Experimental results

- CaO (Fm-3m, Z = 4): unit cell volume (experimental) 111.6 Å³
- Sr5Al2F16 (Ccce, Z = 4, diffraction): unit cell volume (experimental) 1314 Å³